crystal  symmetry  case  lab value  method  remark  result
VCrB2  Amm2  -  -  r2SCAN+rVV10  doubtful: it includes the strain energy of another functional's geometry  formation energy from the elements -0.67 eV/atom
Rb4KCuSb2  R-3m  -  -  hybrid DFT (HSE06)  -  theoretical smallest direct gap 1.48 eV; theoretical Eg (with SOC) 1.28 eV; theoretical lowest direct bandgap including spin-orbit interaction 1.32 eV
MgPd2ZnGa  P21/m  -  -  DFT (r2SCAN)  -  principal component of the electric field gradient at the magnesium site 1.80 ×10²¹ V/m²; electric field gradient asymmetry η at the magnesium nucleus 0.36; modulus of the magnesium nuclear quadrupole coupling e²Qq/h 8.64 MHz; highest NQR transition frequency for Mg 2.53 MHz; principal component of the electric field gradient at the zinc site -1.92 ×10²¹ V/m²; electric field gradient asymmetry η at the zinc nucleus 0.19
Ca2Ni2Sn3  C2/m  -  -  DFT (r2SCAN)  -  ε1 at 633 nm 0.23; imaginary part of the dielectric function at 633 nm 18
Ge2Si5C  Cmm2  -  -  hybrid DFT (HSE06)  -  theoretical band-gap energy 0.00 eV
LaFe2Al9  P6/mmm  -  -  DFT (r2SCAN)  The state that began with all its spins parallel has lost its moments, and lies 15 meV per spin above this order in r2SCAN, which is far less than parallel spins do in the model. So its spins don't follow the model, and none of these values can be relied on  mean combined spin moment of each Fe atom and the polarization it induces 0.54 μB
ZrTaW2C4  C2/m  at 3 GPa  -  optB88-vdW  -  density of electronic states g(E) within roughly 0.2 eV on either side of the Fermi level 0.244 states/eV per atom
Cs3K2OsO6  C2/m  189Os Mössbauer spectrum  -  DFT (r2SCAN)  -  δ(Os) relative to the ¹⁸⁹Ir source -1.65 mm/s
Ca2MgZnN  P4/mmm  -  -  DFT (r2SCAN)  -  volume-normalised absorption cross-section of a small spherical particle in water over 400–700 nm 24 μm²/μm³; volume-normalised absorption cross-section of a small spherical particle in water over 700–1350 nm 17 μm²/μm³
Ca3Sb2S4Te2  R-3m  -  -  r2SCAN+rVV10  -  theoretical lowest direct band-gap energy E_dir 1.298 eV
ordered Ba0.75Sr0.25  P2/m  -  -  DFT (r2SCAN)  -  density of electronic states at εF 0.82 per eV per atom
I4/mcm W5Si3(100) on P63mc AlN(10-10)  -  -  -  r2SCAN+rVV10 with HSE06 band edges  this method failed a lab check: a barrier's change between two metals on one substrate  Ec − EF at the interface 2.48 eV; EF − Ev at the interface 3.16 eV
CaSnIrO6  P-31c  -  -  DFT (r2SCAN)  -  mean Ca Bader volume 12.4 Å^3; mean Sn Bader volume 10.2 Å^3; mean Ir Bader volume 10.6 Å^3; mean O Bader volume 14.4 Å^3
La2MgIr3Sn4  P-4m2  -  -  DFT (r2SCAN)  -  absorptive part ε2 of the interband dielectric function averaged from 800 to 2500 nm 33
Y2SnF8  C2/m  -  -  DFT (r2SCAN)  -  11 component of the elastic stiffness tensor in Voigt notation 94.6 GPa; 12 component of the elastic stiffness tensor in Voigt notation 66.5 GPa; 13 component of the elastic stiffness tensor in Voigt notation 56.4 GPa; 22 component of the elastic stiffness tensor in Voigt notation 182 GPa; 23 component of the elastic stiffness tensor in Voigt notation 78.7 GPa; 33 component of the elastic stiffness tensor in Voigt notation 139 GPa
θ-Al2O3  -  Ti substituting for Al, crystallographic site 4i, (x, y, z) = (0.34, 0, 0.18)  -  r2SCAN with HSE06 band edges  -  zero-phonon line for hole capture in charge state 0 3.70 eV; Franck–Condon shift for hole capture at charge 0 1.14 eV; mean phonon energy ħω for hole capture at q = 0 86 meV; Huang–Rhys factor (lower bound) for hole capture in the 0 charge state 13.3; classical nonradiative hole-trapping barrier (defect charge 0 before capture) 1.43 eV; luminescence peak if a centre of charge 0 captures a hole radiatively 2.55 eV
Sc3IrRhPb  P4mm  -  -  DFT (r2SCAN)  -  cell volume per atom 19.4 Å³/atom
CaNiZn4  Pmma  -  -  DFT (r2SCAN)  -  incompressibility 68 GPa
C28H24CoN6O8  P-1  -  -  r2SCAN+rVV10  -  n(C 2p) per atom summed over filled states 2.5; DOS-weighted average of E − E_VBM over occupied C 2p states -5.77 eV; n(O 2p) per atom summed over filled states 4.8; DOS-weighted average of E − E_VBM over occupied O 2p states -4.49 eV
AgAsSe2  R-3m  with r2SCAN cell and atomic positions  AgAsSe2 (rocksalt (B1), Fm-3m): band gap 0.9 eV  LC-ωPBE  -  theoretical band-gap energy 4.02 eV
HgZn2Se3  Cc  -  -  r2SCAN+rVV10 and r2SCAN  signs depend on the cell's orientation  piezoelectric tensor component e11 -0.17 C m⁻²; piezoelectric tensor component e12 0.17 C m⁻²; piezoelectric tensor component e13 -0.02 C m⁻²; piezoelectric tensor component e15 -0.12 C m⁻²; piezoelectric tensor component e24 -0.14 C m⁻²; piezoelectric tensor component e26 0.17 C m⁻²
Ba2WO3F4  Cc  Ba vacancy, site at 0 0.12 0, multiplicity 4, Wyckoff letter a  -  r2SCAN with HSE06 band edges  -  ZPL of the conduction-band-to-defect transition (initial charge state -1) 3.45 eV; reorganisation energy λ for electron capture by a centre of charge -1 1.64 eV; average phonon energy ⟨ħω⟩ for electron trapping at a defect of charge -1 62 meV; lower-bound Huang-Rhys factor for capture of an electron by the defect with charge -1 26.6; classical barrier for nonradiative electron capture in the -1 charge state 0.49 eV; peak photon energy emitted if electron capture by the -1 charge state is radiative 1.80 eV
Hf2S3  R-3  -  -  DFT (r2SCAN)  -  n(Hf 5d) per atom summed over filled states 2.9; n(S 3p) per atom summed over filled states 4.6; band center ε_3p − EF of occupied S states -4.84 eV
Hf2AuAl  I4/mmm  -  -  PET-OMat-S (machine-learned potential)  -  formation energy from the elements -0.39 eV/atom
GdCu8Mg3AlSi3Te4Se12  Pm  -  -  hybrid DFT (HSE06)  -  theoretical smallest direct gap 1.19 eV
C6H4Ag2N4  P21/c  -  -  r2SCAN+rVV10  -  bulk modulus divided by modulus of rigidity 2.23; longitudinal elastic wave velocity (vl) 4.65 km/s; sound velocity vT (shear mode) 2.46 km/s; average acoustic velocity 2.75 km/s; Debye temperature θD 370 K; κL,min 1.1 W/(m K)
BaYSi4N7  P63mc  -  -  DFT (r2SCAN)  signs depend on the cell's orientation  second-harmonic generation coefficient d33 -6.40 pm/V; second-harmonic generation coefficient d31 2.85 pm/V
YNi4Rh  Cmmm  -  -  r2SCAN + SOC  -  Y orbital moment for magnetization along the c axis -0.003 μB
AuInSe2  P42/m  -  -  r2SCAN+rVV10  -  band-gap shift per unit pressure -167 meV/GPa; theoretical slope of Eg versus the natural logarithm of volume 2.62 eV; theoretical volume deformation potential of the minimum direct band gap 0.77 eV; bulk modulus −V(∂P/∂V) 15.7 GPa
ZnSc2S4  Fd-3m  on the r2SCAN structure  band gap 2.1 eV (powder, 300 K, optical)  QSGW with the vertex  -  theoretical smallest direct gap 2.27 eV
C6H5FN2O4  Pc  -  -  r2SCAN+rVV10  -  energy above the convex hull 210 meV per atom; cohesive energy Ec 5.05 eV/atom; theoretical density 1.62 g/cc
NiAsTe  Pmn21  -  -  DFT (r2SCAN)  -  resistivity–mean free path product along the worst axis 15.2 ×10⁻¹⁶ Ω m²